| crystal | space group | system | theory | remark | result | observed |
|---|---|---|---|---|---|---|
| Nb2RhCo2 | P4/mbm, #127 | - | r2SCAN | - | lattice constant a 6.794 Å; lattice constant c 3.002 Å | - |
| titanite-type CaSi2O5 | C2/c | - | vdW-DF3-opt2 | - | lattice constant a 6.357 Å; lattice constant b 8.428 Å; lattice constant c 6.575 Å; cell angle β 113.19 degrees | a = 6.342 Å (single crystal, single-crystal X-ray diffraction at room pressure, on the paper's own axes) |
| iron disilicide (FeSi2) | Cmce, #64 | - | RPBE | - | lattice constant a 9.927 Å; lattice constant b 7.813 Å; lattice constant c 7.862 Å | a = 9.879, b = 7.801, c = 7.837 Å (polycrystal, 295 K, powder X-ray diffraction, on the paper's own axes) |
| Ti2VAu | P42/mmc, #131 | Mn_Ti center, site fraction 1/16 | r2SCAN | doubtful: the cells may be in different spin or electronic states, so their differences needn't come from the stated change | lattice constant a 5.015 Å; lattice constant c 4.979 Å; mean distance from the doped site to its 14 nearest neighbours 2.890 Å; change in volume per atom 0.387 % | - |
| ZrPtGe | Pnma, #62 | (001) plane strained biaxially by -0.5% | r2SCAN | - | lattice constant a 6.660 Å; lattice constant b 3.968 Å; lattice constant c 7.727 Å; density 11.67 g/cm³; mean distance to the nearest neighbour 2.615 Å; shortest distance from Ge to its first shell of neighbours 2.535 Å | ZrPtGe (Pnma): a = 6.658, b = 3.975, c = 7.665 Å (powder XRD, on the paper's own axes) |
| tetragonal Ru2Ge3 | - | 12 GPa | HSE06 | - | lattice constant a 5.612 Å; lattice constant c 9.029 Å; density 9.811 g/cm³; mean distance to the nearest neighbour 2.355 Å; shortest distance from Ge to its first shell of neighbours 2.331 Å; longest distance from Ge to its first shell of neighbours 2.565 Å | Ru2Ge3 (orthorhombic Ru2Ge3 type, Pbcn) at ambient pressure: density 9.23 g/cm³ (X-ray density); Ru2Ge3 (tetragonal Ru2Si3 type, P-4c2) at ambient pressure: a = 5.709 Å (x-ray diffraction) |
| TiNbNi2Zn2 | P-3m1, #164 | (0001) plane strained biaxially by +0.75% | r2SCAN | - | lattice constant a 4.286 Å; lattice constant c 5.109 Å; density 7.947 g/cm³; mean distance to the nearest neighbour 2.502 Å; shortest distance from Zn to its first shell of neighbours 2.475 Å; longest distance from Zn to its first shell of neighbours 2.805 Å | - |
| TaWC | P-3m1 | Nb substituting for Ta (site 2 of 2), 25% Nb | r2SCAN | - | lattice constant a 3.086 Å; lattice constant c 19.15 Å; mean distance from the doped site to its 3 nearest neighbours 2.187 Å; change in volume per atom 0.277 % | - |
| Pb2Sn2S3Se | Cm, #8 | - | PBEsol | - | lattice constant a 13.78 Å; lattice constant b 4.153 Å; lattice constant c 7.188 Å; density 6.780 g/cm³; mean distance to the nearest neighbour 2.901 Å; β of the conventional cell 99.98 ° | - |
| Zr6FeSn2 | P-62m | - | r2SCAN | - | lattice constant a 8.015 Å; lattice constant c 3.464 Å; density 7.244 g/cm³; mean distance to the nearest neighbour 2.823 Å; mean distance from Zr to its 2 nearest neighbours 2.799 Å | a = 7.994, c = 3.465 Å (polycrystal, powder X-ray diffraction) |
| Rh2ZnIn | P4/mmm | - | r2SCAN | - | lattice constant a 3.105 Å; lattice constant c 6.155 Å; density 10.80 g/cm³; mean distance to the nearest neighbour 2.654 Å | - |
| KEuSiS4 | P21 | - | revPBE | - | lattice constant a 6.725 Å; lattice constant b 6.867 Å; lattice constant c 8.949 Å; cell angle β 106.44 degrees | - |